vdW-DF2 run on ZnSnF6 in P312 (remark: without LO-TO splitting) finished: highest zone-center phonon frequency = 542 cm-1
GGA-PBEsol run on BSi2As in I-42d, at 1.5 GPa (remark: without LO-TO splitting) finished: highest zone-center phonon frequency = 755 cm-1
GGA-PBEsol run on Cd2Be3S3Se2 in R3m (remark: without LO-TO splitting) finished: highest zone-center phonon frequency = 608 cm-1
GGA-PBEsol run on In2Ga3AsBi4 in R3m (remark: without LO-TO splitting) finished: highest zone-center phonon frequency = 199 cm-1
PET-OMAD-S (machine-learned potential) run on Zn3PbSe4 in R3m (remark: without LO-TO splitting) finished: highest zone-center phonon frequency = 221 cm-1
PET-OMat-S (machine-learned potential) run on Sn2Co3Sb in P4/mmm (remark: without LO-TO splitting) finished: highest zone-center phonon frequency = 166 cm-1
r²SCAN run on NaSi2N3 in Cmc2_1 (remark: without LO-TO splitting) finished: highest zone-center phonon frequency = 1120 cm-1
PET-MAD-S 1.6 (machine-learned potential) run on AuNb6Ti in Amm2 (remark: without LO-TO splitting) finished: highest zone-center phonon frequency = 238 cm-1
r2SCAN+D3(BJ) run on Mo2ZrWS8 in P-6m2 (remark: without LO-TO splitting) finished: highest zone-center phonon frequency = 456 cm-1
r²SCAN run on Ca3Ta4O12F2 in R-3m (remark: has imaginary modes; without LO-TO splitting) finished: highest zone-center phonon frequency = 913 cm-1
rev-vdW-DF2 run on galena (lead monosulfide) in Fm-3m, +3% shear strain between [110] and [001] (remark: without LO-TO splitting) finished: highest zone-center phonon frequency = 64 cm-1; vs lab value: unstrained PbS (Fm-3m): highest zone-centre phonon 65.04 cm⁻¹ (300 K, zone-centre TO phonon)
r²SCAN run on ordered Cd0.75Hg0.25S0.5Se0.5 in R3m, +3% biaxial strain in the (10-10) plane (remark: without LO-TO splitting) finished: highest zone-center phonon frequency = 272 cm-1
r²SCAN run on C15 Co2Hf (remark: without LO-TO splitting) finished: highest zone-center phonon frequency = 343 cm-1
SevenNet-l3i5 (machine-learned potential) run on Al2ZnS2TeSe in P1 (remark: without LO-TO splitting) finished: highest zone-center phonon frequency = 404 cm-1
MACE-MPA-0 (machine-learned potential) run on Ir4Cu3 in I4/mmm (remark: without LO-TO splitting) finished: highest zone-center phonon frequency = 216 cm-1
AM05 run on Cd2SiTe4 in I-42m (remark: without LO-TO splitting) finished: highest zone-center phonon frequency = 362 cm-1
MACE-MPA-0 (machine-learned potential) run on AgInSrSe3 in Cmcm (remark: without LO-TO splitting) finished: highest zone-center phonon frequency = 169 cm-1
MACE-MPA-0 (machine-learned potential) run on Ni5Mn3 in I4/mmm (remark: without LO-TO splitting) finished: highest zone-center phonon frequency = 251 cm-1
r²SCAN run on CsBe2(BO3)F2 in R32 (remark: without LO-TO splitting) finished: highest zone-center phonon frequency = 1297 cm-1
r²SCAN run on double perovskite ErBa2SbO6 (remark: without LO-TO splitting) finished: highest zone-center phonon frequency = 764 cm-1
PET-OMat-S (machine-learned potential) run on ordered Hf0.5Ti0.5As0.5P0.5 in P6_3mc (remark: without LO-TO splitting) finished: highest zone-center phonon frequency = 387 cm-1
MACE-MPA-0 (machine-learned potential) run on Ga2Cr5Zr in P-4m2 (remark: without LO-TO splitting) finished: highest zone-center phonon frequency = 246 cm-1
GGA-PBEsol run on CoTi5 in P6_3/mmc (remark: without LO-TO splitting) finished: highest zone-center phonon frequency = 351 cm-1
GGA-PBEsol run on PbNb2O6 (lead niobate) in C2/m (remark: without LO-TO splitting) finished: highest zone-center phonon frequency = 817 cm-1